According to DFT-r2SCAN, tetragonal ZrMn₃Pd₁₂ (space group P4/mmm) has a Bader partial charge averaged over Zr sites of 1.82 e, a Bader partial charge averaged over Mn sites of 0.96 e and a Bader partial charge averaged over Pd sites of -0.39 e. According to DFT (LDA), tetragonal CrPt₃ (space group I4/mmm) has a DOS near E_F (about ±0.4 eV) of 1.089 states/eV per atom and a maximum local spin moment of 1.923 Bohr magnetons. In the lab, CrPt3 (Pm-3m) shows an ordered moment of 2.88 μB (for Cr, polarized neutron diffraction). At the r²SCAN shifted to the HSE06 gap level, Rb3IrF6 (space group C2/m) shows a photon energy at which the direct absorption coefficient reaches 1 μm⁻¹ of 4.85 eV, a calculated absorption edge offset above E_g of 0.20 eV, a photon energy at which the direct absorption coefficient reaches 10 μm⁻¹ of 8.86 eV, a direct optical absorption coefficient α at λ = 589 nm of 0.00 per μm and an ideal solar conversion efficiency of a 0.5 micron thick PV cell without phonon-assisted absorption of 0.0 %. At the DFT-r2SCAN level, orthorhombic Zr₂Cu₃Ga₄ (space group Cmce) shows a volume-normalized absorption cross section of a small nanosphere in water (400–700 nm) of 15 μm²/μm³ and a volume-normalized absorption cross section of a small nanosphere in water (700–1350 nm) of 5.3 μm²/μm³. At the DFT-r2SCAN level, the (001) face of orthorhombic Sc₃PN (space group Cmcm) (top layer half a layer of ScP, then Sc) shows a surface energy σ of 1.56 J m-2. According to r²SCAN with the coupling to phonons, rhombohedral palladium hydride (space group R3m) (spin-orbit: if heavy) has a Sommerfeld coefficient γ (r2SCAN, SOC-corrected where applicable) of 1.66 mJ/(mol K²). At the DFT-r2SCAN level, rhombohedral Hf₂AlN (space group R3̄m) shows a C11 of 315 GPa, a C12 of 67.4 GPa, a C13 of 103 GPa, a C33 of 263 GPa, a C44 of 91.6 GPa and a C14 of 38.7 GPa. According to HSE06+D3(BJ), trigonal ZrSn₂S₃Se₃ (space group P3m1) (+0.75% [112̄0] uniaxial strain) has a min. optical phonon freq. at Γ (imag. as negative) of 26.05 cm^-1.